Q: What does r2SCAN with spin–orbit coupling give for orthorhombic YMoN3 [Ama2] (remark: The undoped crystal's own electrons and holes change the coefficient by 10 μV/K or more up to 10¹⁸ per cm³ at 900 K, and the second set's often at heavier doping and lower temperature too. Those values hang on the gap, and on giving electrons and holes the same relaxation time. r2SCAN usually makes a gap too narrow. HSE06 gives these bands a gap of 1.98 eV)?
A: The intrinsic Seebeck coefficient at 600 K is -130 uV/K and the intrinsic Seebeck coefficient at 900 K is -110 uV/K.

Q: What does r2SCAN give for tetragonal ScNiC [P4_2/mmc]?
A: The scandium electric field gradient (Vzz) is -1.19 ×10²¹ V/m², the ηQ(Sc) is 0.00, the magnitude of e²qQ/h at the Sc site is 6.34 MHz, the highest nuclear quadrupole resonance frequency of scandium is 1.36 MHz, the nickel electric field gradient (Vzz) is -5.04 ×10²¹ V/m² and the ηQ(Ni) is 0.47.

Task: estimate the r2SCAN+rVV10 result for monoclinic Sr3ScP3 [P2_1/c].
Answer: distance to the convex hull 33 meV atom⁻¹, cohesive energy of the solid 4.34 eV per atom and density ρ 3.30 g/cm3

Q: What does r2SCAN give for RhPt5 [P4/mmm]?
A: The incompressibility is 262 GPa.

Task: estimate the MACE-MPA-0 (machine-learned potential) result for trigonal Ga4Al2As3Sb3 [P3m1] (ε_biax = -1.5% in the (0001) plane).
Answer: elastic strain energy 4.336 meV atom⁻¹ and mean biaxial stress (tension positive) -1.772 GPa

Q: What does SevenNet-l3i5 (machine-learned potential) give for tetragonal Nb5W4Co [P4/mmm] (remark: not the ground state)?
A: The atomic volume is 17 Å3/atom.

Task: estimate the r2SCAN result for tetragonal MgRu2O6 [P4_2/mnm].
Answer: distance to the convex hull 0.0 meV atom⁻¹, cohesive energy of the solid 5.01 eV per atom and density ρ 5.60 g/cm3

Q: What does r2SCAN+rVV10 with HSE06 band edges give for a Pnnm In4Te3 (100)/P6_3mc MgTe (10-10) stack?
A: The valence band step from MgTe to In4Te3 is 1.31 eV and the conduction band step from MgTe to In4Te3 is -1.34 eV.

Task: estimate the r2SCAN+U result for SrCo(PO4)2 [C2/m].
Answer: elastic modulus c44 54.1 GPa, elastic modulus c55 54.3 GPa, elastic modulus c66 63.5 GPa, elastic modulus c15 -21.0 GPa, elastic modulus c25 -19.5 GPa and elastic modulus c35 -16.6 GPa

Q: What does Boltzmann transport at a constant relaxation time (r2SCAN's bands fitted to HSE06's, with spin-orbit coupling) give for rhombohedral CaBi2Te4 [R-3m] (temperature: 600, bands: hse06)?
A: The undoped Seebeck coefficient at 600 K is -71 uV/K.

Q: What does r2SCAN give for cubic HfOs [Pm-3m]?
A: The avg. Bader vol. (Hf) is 12.0 Å3 and the avg. Bader vol. (Os) is 22.1 Å3.

Task: estimate the r2SCAN result for trigonal KRuAsO6 [P312].
Answer: magnitude of e²qQ/h at the Ru site 433 MHz, highest nuclear quadrupole resonance frequency of ruthenium 130 MHz, arsenic electric field gradient (Vzz) 1.39 ×10²¹ V/m², ηQ(As) 0.00, magnitude of e²qQ/h at the As site 10.5 MHz and highest nuclear quadrupole resonance frequency of arsenic 5.23 MHz

Q: What does PBEsol give for monoclinic Cd4SnGeO8 [C2/m]?
A: The lowest zone-center optical phonon frequency (negative if imaginary) is 60.03 1/cm.

Task: estimate the r2SCAN result for Ru-99 Moessbauer spectrometry of trigonal FeTiRuO6 [P-31c].
Answer: ruthenium isomer shift referenced to metallic ruthenium 0.03 mm/s, Ru quadrupole interaction eQV_zz 0.07 mm/s, ruthenium electric field gradient (Vzz) 0.86 ×10²¹ V/m² and ηQ(Ru) 0.00

Q: What does r2SCAN give for trigonal Ag2InAlO4 [P-3m1]?
A: The rate of change of the band gap with pressure is 9.0 meV/GPa, the calculated derivative of the band gap with respect to ln V is -1.26 eV, the calculated aV (lowest direct gap) is -2.75 eV and the bulk modulus −V(∂P/∂V) is 139 GPa.

When CsBr (Pm-3m) is measured, the highest zone-centre phonon is 76.39 cm⁻¹ (measured phonon dispersion).
Task: estimate the PBEsol result for CsBr [P63/mmc] (started as P63/mmc) (remark: without LO-TO splitting).
Answer: highest optical phonon frequency at Γ 90 1/cm

Task: estimate the r2SCAN result for TiV2AuN [P4/mmm].
Answer: size of the spin moment per vanadium atom with spin-orbit interaction included 1.26 μB

Q: What does HSE06 give for Hf2C [R-3m]?
A: The atomic volume is 16 Å3/atom.

Q: What does r2SCAN give for tetragonal Pb2Ca2SbBiSe [I4mm]?
A: The heat of formation is -0.7 eV per atom.

Q: What does r2SCAN give for TiVAl6 [P4/mmm]?
A: The Ti-3d N(EF) per eV per Ti atom is 0.84, the V-3d N(EF) per eV per V atom is 1.10 and the Al-3p N(EF) per eV per Al atom is 0.077.

Q: What does r2SCAN+rVV10 give for CuIn5Se8 [C2]?
A: The mean atoms-in-molecules (AIM) charge on Cu is 0.41 e, the mean atoms-in-molecules (AIM) charge on In is 1.10 e and the mean atoms-in-molecules (AIM) charge on Se is -0.74 e.

Task: estimate the r2SCAN+rVV10 result for triclinic C6H20CuN4O6 [P-1].
Answer: copper electric field gradient (Vzz) -7.56 ×10²¹ V/m², ηQ(Cu) 0.19, magnitude of e²qQ/h at the Cu site 40.2 MHz and highest nuclear quadrupole resonance frequency of copper 20.2 MHz

Task: estimate the LDA result for monoclinic Sc4AsTeSeS [P2/m].
Answer: atomic volume 20 Å3/atom

Task: estimate the r2SCAN+rVV10 result for monoclinic TlBiSnTe3 [P2_1/m].
Answer: distance to the convex hull 43 meV atom⁻¹, cohesive energy of the solid 2.93 eV per atom, density ρ 7.30 g/cm3 and formation energy per atom including spin-orbit coupling -0.221 eV per atom